First-principles data

r2SCAN with HSE06 band edges gives a Mg_Ga center in Ga4LaNaS8 (space group No. 70) (Wyckoff position 32h (0.09, 0.3, 0.25), at the chemical potential limit most favourable to the defect) a defect formation energy ΔH_D,q (q = +1, E_F = E_V) of 1.39 eV, a defect formation energy ΔH_D,q (q = 0, E_F = E_V) of 1.51 eV and a defect formation energy ΔH_D,q (q = -1, E_F = E_V) of 2.17 eV. DFT-r2SCAN predicts that Be2Si2As3P (space group No. 5) has an electronic contribution to the dielectric constant of 9.41, an ionic permittivity of 1.03, an optical refractive index of 3.07, a n_max − n_min of 0.038, an optical reflectivity at photon energies below E_g of 0.258 and an α_e of 25.8 Å³ per formula unit. DFT-HSE06 gives RuLaSrBaO6 (space group No. 146) (uniaxial strain ε = +1.5% along [11-20]) (remark: not the ground state) a lowest zone-center optical phonon frequency (negative if imaginary) of 65.03 cm-1. r2SCAN+rVV10 gives BeZnTe2 (space group No. 33) a principal EFG component V_zz at the Zn site of 0.27 ×10²¹ V/m², a zinc electric field gradient (EFG) asymmetry parameter of 0.75, a size of the Zn NMR quadrupolar coupling C_Q of 0.806 MHz, a frequency of the uppermost Zn NQR line of 0.222 MHz, a principal EFG component V_zz at the Be site of 0.02 ×10²¹ V/m² and a beryllium electric field gradient (EFG) asymmetry parameter of 0.23. DFT-r2SCAN gives Hf2BaF11 (space group No. 72) (remark: has imaginary modes) a largest imaginary phonon frequency of -58 cm-1. r2SCAN+rVV10 with HSE06 band edges gives P63mc BeO(10-10) on R-3m RbHoS2(0001), fit 2 (remark: 4f levels left out) a valence band offset (BeO relative to RbHoS2) of -6.13 eV and a conduction band offset (BeO relative to RbHoS2) of 0.305 eV. DFT-r2SCAN gives Hf6CrBi2 (space group P-62m) a magnetic moment at the Cr site of 2.38 μ_B. DFT-r2SCAN gives Cu2Sb3 (space group R-3c) an interband imaginary permittivity ε″ at 0.5 eV of 119, an interband imaginary permittivity ε″ at 0.75 eV of 108, an interband imaginary permittivity ε″ at 1 eV of 78, an interband imaginary permittivity ε″ at 1.25 eV of 59, an interband imaginary permittivity ε″ at 1.5 eV of 44 and an interband imaginary permittivity ε″ at 2 eV of 21. HSE06+D3 gives ReNbSe4 (space group No. 51) a net spin moment of 0.00 μ_B/atom. DFT-r2SCAN gives Zn3Ba2As2O2 (space group No. 139) a mean atoms-in-molecules (AIM) charge on Ba of 1.45 e, a mean atoms-in-molecules (AIM) charge on Zn of 0.74 e, a mean atoms-in-molecules (AIM) charge on As of -1.19 e and a mean atoms-in-molecules (AIM) charge on O of -1.37 e. r2SCAN+rVV10 predicts that Ga2ZnBr8 (space group No. 12) has a n(Zn 3d) per atom summed over filled states of 10, an occupied Zn 3d band center relative to the valence band maximum of -5.74 eV, a n(Ga 4s) per atom summed over filled states of 1.0, an occupied Ga 4s band center relative to the valence band maximum of -7.18 eV, a n(Ga 4p) per atom summed over filled states of 1.6 and a n(Br 4p) per atom summed over filled states of 5.3. r2SCAN+rVV10 gives C17H16N2O3 (space group No. 2) a formation energy of -0.10 eV atom⁻¹. DFT-r2SCAN predicts that In9Pd4Sc11 (space group No. 65) has a mean atoms-in-molecules (AIM) charge on Sc of 1.45 e, a mean atoms-in-molecules (AIM) charge on Pd of -1.65 e and a mean atoms-in-molecules (AIM) charge on In of -1.04 e. DFT-PBEsol predicts that Mn2As (space group P4/nmm) has an intrinsic resistivity at 300 K of 170.0 μΩ-cm. DFT-r2SCAN gives K5Mo4O14F (space group C2/c) a volume of 16.6 Å3/atom. Experiment gives it a volume of 16.63 Å³/atom (293 K, diffraction). DFT-r2SCAN predicts that AlZn17Y (space group No. 160) has a 4d-projected local density of states at the Fermi level per eV per yttrium atom of 0.55, a 3d-projected local density of states at the Fermi level per eV per zinc atom of 0.006 and a 3p-projected local density of states at the Fermi level per eV per aluminum atom of 0.38. r2SCAN+rVV10 predicts that NiGd6Te2 (space group No. 189) has a percent change in lattice parameter a per 1% change in volume of 0.29 and a relative change in cell parameter c (%) for a relative volume change of 1% of 0.42. DFT-HSE06 predicts that a random alloy of La0.65Y0.35NbO4 (space group C2/c) has a separation between the VBM and the conduction-band edge close to wave vector (0.11, 0.01, 0.38) of 5.36 eV, a separation between the VBM and the conduction-band edge close to wave vector (0.01, 0, 0.31) of 5.45 eV and a separation between the VBM and the conduction-band edge close to wave vector (0.8, 0, −0.34) of 5.55 eV. AMSET without the carriers' screening of phonons (r2SCAN's bands fitted to HSE06's, with spin-orbit coupling) predicts that Tl3KTe2SeS (space group No. 4) (temperature: 300, bands: hse06, carriers: electrons, doping: 19) has an AMSET-predicted Seebeck coefficient α at 300 K for 10¹⁹ cm⁻³ electron doping of -220 μV/K, an AMSET-calculated power factor (PF) at 300 K, maximised over electron concentration of 8.6 μW/(cm K²), an AMSET power factor at 300 K and optimal electron doping along the most favourable axis of 16.1 μW/(cm K²), a best-to-worst-axis S²σ ratio at 300 K from AMSET, at the electron concentration that maximizes the best-axis S²σ of 3.3 and a zT_max (n-type, 300 K, assumed κ_lat) of 0.17. DFT-HSE06 predicts that MnTa2NbS8 (space group Pmm2) has a theoretical bandgap energy of 0.00 eV. DFT-r2SCAN gives Pt3Rh (space group No. 221) a 11 component of the elastic stiffness tensor in Voigt notation of 317 GPa, a 12 component of the elastic stiffness tensor in Voigt notation of 199 GPa and a 44 component of the elastic stiffness tensor in Voigt notation of 107 GPa. r2SCAN+SOC gives p-type carriers in cubic Ag2O (remark: The undoped crystal's own electrons and holes change the coefficient by 10 μV/K or more up to 10¹⁹ per cm³ at 300 K, up to 10²⁰ at 600 K and up to 10²⁰ at 900 K, and the second set's often at heavier doping and lower temperature too. Those values, of which some even have their sign reversed, hang on the gap, and on giving electrons and holes the same relaxation time. r2SCAN usually makes a gap too narrow. HSE06 gives these bands a gap of 0.99 eV) a maximum power factor per unit relaxation time (PF/τ) at 300 K of 9.1 ×10¹⁰ W/(m K² s), a maximum power factor per unit relaxation time (PF/τ) at 600 K of 29 ×10¹⁰ W/(m K² s) and a maximum power factor per unit relaxation time (PF/τ) at 900 K of 48 ×10¹⁰ W/(m K² s). r2SCAN with HSE06 band edges predicts that an O_i center in α-PbO2-type GeO2 (space group No. 60) (optimal growth conditions for forming the defect) (remark: further charges may be stable) has a defect formation energy ΔH_D,q (q = +1, E_F = E_V) of 3.97 eV, a defect formation energy ΔH_D,q (q = 0, E_F = E_V) of 5.56 eV, a defect formation energy ΔH_D,q (q = -1, E_F = E_V) of 10.24 eV and a defect formation energy ΔH_D,q (q = -2, E_F = E_V) of 14.25 eV. DFT-r2SCAN predicts that non-crystalline W–Au–N (63 at.% W, 8 at.% Au and 29 at.% N) (remark: a learned potential made the glass) has a volumetric mass density of 16.094 g/cm^3, an average coordination number of 9.594, a mean bond length of 2.678 Å and a formation energy per atom of 0.150 eV atom⁻¹. DFT-PBEsol predicts that an Ir_Co center in SnNiCoZr (space group No. 216) (1 in every 8 substituted) has an average DOS within approximately ±0.4 eV of the Fermi level of 0.889 states/eV per atom. DFT-r2SCAN gives Pt2LaB (space group No. 180) an intrinsic resistivity at 300 K of 49.0 μΩ-cm. DFT-r2SCAN predicts that Zr(C2O4)(OH)2 (space group C2/c) has a modulus of rigidity of 28.8 GPa, a Young's modulus of 74.8 GPa, a Poisson's ratio of 0.30, a ρ_calc of 3.16 g/cm^3, a bulk modulus of 48.0 GPa and a universal anisotropy index A^U of 3.8. r2SCAN+U gives Co6OF11 (space group Cm) a formation energy of -2.23 eV atom⁻¹. DFT-r2SCAN gives Zn2NiCo (space group No. 139) an energy width ΔE of the hyperbolic window of 0.00 eV and an average interband dielectric loss factor ε″ over the 800–2500 nm band of 44. DFT-r2SCAN gives Ti2BN (space group No. 63) (uniaxial strain ε = +3% along [010]) a theoretical bandgap energy of 0.00 eV. DFT-r2SCAN gives Zn2MgLa8 (space group No. 12) a mean atoms-in-molecules (AIM) charge on La of 0.44 e, a mean atoms-in-molecules (AIM) charge on Mg of -0.73 e and a mean atoms-in-molecules (AIM) charge on Zn of -1.39 e. r2SCAN+rVV10 predicts that PtTi3P2 (space group No. 6) has a ρ_calc of 7.11 g/cm^3, a formation energy ΔE_cp relative to the most competing phases of 69 meV per atom, a cohesive energy of 5.83 eV atom⁻¹ and a total density of states (TDOS) at E_F of 0.58 per eV per atom.